DFT results

We ran HSE06 hybrid DFT on C7H5CuN3O2 (Pnma) and found that its size of the largest magnetic moment inside any copper atomic sphere is 0.71 μ_B.

When Tl3MnCl6 (P-1) is calculated with HSE06 hybrid DFT, the size of the largest magnetic moment inside any manganese atomic sphere is 4.40 μ_B.

We ran HSE06 hybrid DFT on gamma-nickel orthosilicate and found that its size of the largest magnetic moment inside any nickel atomic sphere is 1.72 μ_B and its size of the largest magnetic moment inside any oxygen atomic sphere is 0.10 μ_B. Measurements on Ni2SiO4 (Pnma) find an ordered moment of 2.08 μB (for Ni, 2 K, neutron powder diffraction).

We ran HSE06 hybrid DFT on BiNiSbO6 (P4_2nm) and found that its size of the largest magnetic moment inside any nickel atomic sphere is 1.72 μ_B.

When Hg2V3Cl8 (C2/m) is calculated with HSE06 hybrid DFT, the size of the largest magnetic moment inside any vanadium atomic sphere is 2.17 μ_B.

We ran HSE06 hybrid DFT on Rb2NpO2Cl4 (C2/m) and found that its size of the largest magnetic moment inside any neptunium atomic sphere is 0.81 μ_B.

When CaVF6 (C2/m) is calculated with HSE06 hybrid DFT, the size of the largest magnetic moment inside any vanadium atomic sphere is 0.78 μ_B.

We ran HSE06 hybrid DFT on Ag2NbF8 (C2/m) and found that its size of the largest magnetic moment inside any silver atomic sphere is 0.32 μ_B and its size of the largest magnetic moment inside any fluorine atomic sphere is 0.16 μ_B.

When TiV(PO4)2 (P1) is calculated with HSE06 hybrid DFT, the size of the largest magnetic moment inside any vanadium atomic sphere is 2.33 μ_B and the size of the largest magnetic moment inside any titanium atomic sphere is 0.68 μ_B.

We ran HSE06 hybrid DFT on Ba2MnRuO6 (C2/m) and found that its size of the largest magnetic moment inside any manganese atomic sphere is 3.30 μ_B, its size of the largest magnetic moment inside any ruthenium atomic sphere is 1.53 μ_B and its size of the largest magnetic moment inside any oxygen atomic sphere is 0.16 μ_B.

We ran HSE06 hybrid DFT on Ba4Sr2La2Co4O15 (Cc) and found that its size of the largest magnetic moment inside any cobalt atomic sphere is 2.93 μ_B and its size of the largest magnetic moment inside any oxygen atomic sphere is 0.25 μ_B.

We ran HSE06 hybrid DFT on Cr3TeI6Br (P3m1) and found that its size of the largest magnetic moment inside any chromium atomic sphere is 3.26 μ_B, its size of the largest magnetic moment inside any tellurium atomic sphere is 0.37 μ_B and its size of the largest magnetic moment inside any iodine atomic sphere is 0.11 μ_B.

We ran HSE06 hybrid DFT on CaMoSiO5 (C2/c) and found that its size of the largest magnetic moment inside any molybdenum atomic sphere is 1.05 μ_B.

We ran HSE06 hybrid DFT on Na4FeAl3O8 (P1) and found that its size of the largest magnetic moment inside any iron atomic sphere is 3.82 μ_B and its size of the largest magnetic moment inside any oxygen atomic sphere is 0.16 μ_B.

When BaZnVF7 (P2_1/c) is calculated with HSE06 hybrid DFT, the size of the largest magnetic moment inside any vanadium atomic sphere is 1.50 μ_B.

We ran HSE06 hybrid DFT on CsK2CrF6 (P21/c) and found that its size of the largest magnetic moment inside any chromium atomic sphere is 2.44 μ_B.

We ran HSE06 hybrid DFT on TlPbMnCl6 (P1) and found that its size of the largest magnetic moment inside any manganese atomic sphere is 3.72 μ_B.

We ran HSE06 hybrid DFT on C32H34N4O2 (P-1) and found that its size of the largest magnetic moment inside any oxygen atomic sphere is 0.27 μ_B and its size of the largest magnetic moment inside any nitrogen atomic sphere is 0.24 μ_B.

When Cd3MnBr8 (R-3m) is calculated with HSE06 hybrid DFT, the size of the largest magnetic moment inside any manganese atomic sphere is 4.58 μ_B.

When KMoH2Cl8 (P-1) is calculated with HSE06 hybrid DFT, the size of the largest magnetic moment inside any molybdenum atomic sphere is 0.69 μ_B.

When Li3CoMn2O6 (C2) is calculated with HSE06 hybrid DFT, the size of the largest magnetic moment inside any manganese atomic sphere is 3.33 μ_B, the size of the largest magnetic moment inside any cobalt atomic sphere is 2.60 μ_B and the size of the largest magnetic moment inside any oxygen atomic sphere is 0.11 μ_B.

When Ba2Ag(PO4)2 (C2/m) is calculated with HSE06 hybrid DFT, the size of the largest magnetic moment inside any silver atomic sphere is 0.52 μ_B.

When LiCrF4 (I4_1md) is calculated with HSE06 hybrid DFT, the size of the largest magnetic moment inside any chromium atomic sphere is 2.39 μ_B.

When SrCoO3 (strontium cobaltite) (R-3m) is calculated with HSE06 hybrid DFT, the size of the largest magnetic moment inside any cobalt atomic sphere is 2.62 μ_B. Experimentally, SrCoO3 (cubic perovskite, Pm-3m) has an ordered moment of 2.5 μB (single crystal, for Co, high-pressure synthesis).